DFT results

KInBr3 (No. 146) by evGW0@r²SCAN => computed E_g (direct) 4.066 eV
Ir2ZrGe (No. 63) by r2SCAN => Fermi-level DOS including spin-orbit effects 0.66 per eV per atom
Na2Te(111) with a Zn(0001) overlayer by r²SCAN+rVV10 (remark: this method failed a lab check: work of separation) => interfacial work of separation 0.478 J/m²
TlGd7Mo12O48 (No. 8) by HSE06 => computed band gap with SOC 4.06 eV
Sr3Fe2GaO9 (No. 164) by r²SCAN+U => total magnetic moment per atom 0.48 Bohr magnetons per atom
ordered MgGa2.5Al0.5 (No. 55) by r2SCAN => Mg-site V_zz 0.11 ×10²¹ V/m², η_Q(Mg) 0.90, magnitude of C_Q(Mg) 0.523 MHz, max. NQR freq. (Mg) 0.141 MHz, Al-site V_zz 0.43 ×10²¹ V/m², η_Q(Al) 0.47
wadeite-type Rb2TiSi3O9, hole-type charge carriers by r²SCAN + spin-orbit coupling => maximum S²σ/τ at 300 K 16 ×10¹⁰ W/(m K² s), maximum S²σ/τ at 600 K 25 ×10¹⁰ W/(m K² s), maximum S²σ/τ at 900 K 28 ×10¹⁰ W/(m K² s)
AuGeAs (No. 5) by r2SCAN => shear modulus 38.7 GPa, E 99.2 GPa, Poisson coefficient 0.28, density ρ 8.76 g/cc, bulk modulus B 62.1 GPa, universal elastic anisotropy index 3.0
W3Al2Si4 (No. 5) by r2SCAN => C46 -5.1 GPa
K2Ca6Si4O15 (P2/c), La on Ca's site, site 4g at 0.49 0.23 0.42, in the growth that favours it most by r²SCAN with HSE06 band edges (remark: further charges may be stable) => defect formation energy at the valence band maximum (q = +1) -3.90 eV
NiSi contact to Si(111), with interfacial Sb by r²SCAN with HSE06 band edges (remark: this method failed its lab check) => E_c − E_F at the interface 0.54 eV, E_F − E_v at the interface 0.58 eV
Ba2CuO2Cl (No. 166) by r2SCAN (remark: without LO-TO splitting) => highest phonon wavenumber at q = 0 (without LO–TO splitting) 645 1/cm
In4Bi (No. 64) by r²SCAN+rVV10 => interband contribution to ε_2 at 0.5 eV 97, interband contribution to ε_2 at 0.75 eV 75, interband contribution to ε_2 at 1 eV 89, interband contribution to ε_2 at 1.25 eV 66, interband contribution to ε_2 at 1.5 eV 43, interband contribution to ε_2 at 2 eV 21
Cs2CaH4 (No. 139) by r2SCAN => mean phonon frequency ⟨ω⟩ for Cs atoms 54 1/cm, mean phonon frequency ⟨ω⟩ for Ca atoms 166 1/cm, mean phonon frequency ⟨ω⟩ for H atoms 677 1/cm
AlTa2O6 (No. 136) by r2SCAN => atomic volume 10.7 Å^3/atom
1T-NbSe2 by r²SCAN+D3(BJ) => mean density of states in a window of roughly ±0.4 eV centred on E_F 0.522 states/eV per atom
BaB4O7 (No. 62) by r2SCAN => C11 348 GPa, C12 111 GPa, C13 83.8 GPa, C22 300 GPa, C23 89.1 GPa, C33 352 GPa
BaIn2Sb4 (No. 62) by r²SCAN+rVV10 shifted to the HSE06 gap => computed E_onset − E_g 0.32 eV, lowest photon energy with direct absorption coefficient α_dir ≥ 10 μm⁻¹ 1.32 eV, α at 589 nm (direct transitions only) 62 per μm, ideal solar cell efficiency η (thickness L = 0.5 μm, direct absorption) 14.7 %
L12 CrPd3 by r2SCAN (remark: not the ground state; without LO-TO splitting) => highest phonon wavenumber at q = 0 (without LO–TO splitting) 218 1/cm
AlAs(110)/Si(110) junction, fit 3 by HSE06 (remark: this method missed its lab check) => valence band discontinuity ΔE_v (positive if higher in AlAs) -0.48 eV, conduction band discontinuity ΔE_c (positive if higher in AlAs) 0.37 eV
MgIrSn (No. 216) by r2SCAN => E_form -0.40 eV/atom
Ni2Rh3 (No. 12) by r2SCAN => shortest Rh–Rh bond length 2.57 Å, shortest Ni–Ni bond length 2.58 Å, shortest Ni–Rh bond length 2.59 Å
WSeTe on PbFI by HSE06 with r²SCAN's spin-orbit shift => computed bandgap of PbFI 2.77 eV, computed bandgap of WSeTe 1.49 eV
B2 TiFe by r2SCAN => E_form -0.23 eV/atom; vs measured: formation enthalpy = -45 kJ/mol (at 298 K, by solution calorimetry)
GaAlTe3 (No. 9), vacancy on the Te sublattice, 4a position (0.4, 0.08, 0.65), optimal growth conditions for forming this defect by r²SCAN+rVV10 with HSE06 band edges (remark: further charges may be stable) => defect formation energy at the valence band maximum (q = +2) 1.83 eV, defect formation energy at the valence band maximum (q = +1) 2.30 eV, defect formation energy at the valence band maximum (q = 0) 1.40 eV, defect formation energy at the valence band maximum (q = -1) 2.76 eV, defect formation energy at the valence band maximum (q = -2) 4.34 eV
PtP2O7 (No. 14), hole-type charge carriers by HSE06 + spin-orbit coupling => thermoelectric power (TEP) at 900 K with doping of 1e+18 per cubic centimetre 747 uV/K, thermoelectric power (TEP) at 900 K with doping of 1e+19 per cubic centimetre 549 uV/K, thermoelectric power (TEP) at 900 K with doping of 1e+20 per cubic centimetre 350 uV/K
In3AsS2 (Immm) by HSE06 => computed electronic band gap 0.00 eV
VTe2 (No. 58), (120) slab by r²SCAN+rVV10 => surface energy 0.74 J/m²
rock-salt RbH (No. 225) by rev-vdW-DF2 => atomic volume 26.5 Å^3/atom; vs measured: volume = 27.50 Å³/atom (diffraction)
RbBiSeTe (No. 160) by r2SCAN (remark: doubtful) => hole effective mass (harmonic mean over directions) 1.374 m_e
Ir2S2BrCl (Pmm2) by r²SCAN + spin-orbit coupling => VB spin splitting 0.00 meV, VB spin-splitting coefficient α 0.25 eV Å, spin splitting Δ_CB 11 meV
Rb6HgF12 (No. 148) by r2SCAN => atomic volume 22.2 Å^3/atom